DFT results

Q: What does DFT (r2SCAN) give for CoPtSn$_{4}$ (space group #166)?
A: The volume is 21 Å³/atom.

Q: What does DFT (r2SCAN) give for Zn$_{3}$MoO$_{6}$ (space group #113)?
A: The volume is 11 Å³/atom.

Q: What does DFT (r2SCAN) give for LiScTe$_{2}$ (space group #164)?
A: The volume is 26 Å³/atom.

Task: estimate the DFT (r2SCAN) result for a randomly substituted solid solution of Hf$_{0.75}$Ti$_{0.25}$Si$_{2}$ (space group #63).
Answer: volume 16 Å³/atom

Q: What does r2SCAN+rVV10 give for TiTe (space group P4/nmm)?
A: The volume is 23 Å³/atom.
In experiments on TiTe (P63/mmc), the volume is 20.34 Å³/atom (diffraction).

Q: What does r2SCAN+rVV10 give for Sr2SnSe4 (space group Ama2)?
A: The volume is 30 Å³/atom.

Task: estimate the PBE+U result for LaVO4 (space group P21/c).
Answer: volume 14 Å³/atom
Measurements on LaVO4 (P21/c) find a volume of 13.90 Å³/atom (293 K, diffraction).

Task: estimate the DFT (r2SCAN) result for FeCo$_{4}$ (space group #87).
Answer: volume 11 Å³/atom